Calculated properties

1. MoH5C9O3F3 (space group P1): r²SCAN+rVV10 mean atomic volume 11.5 Å³ per atom [experiment: volume = 12.06 Å³/atom (123 K, diffraction)]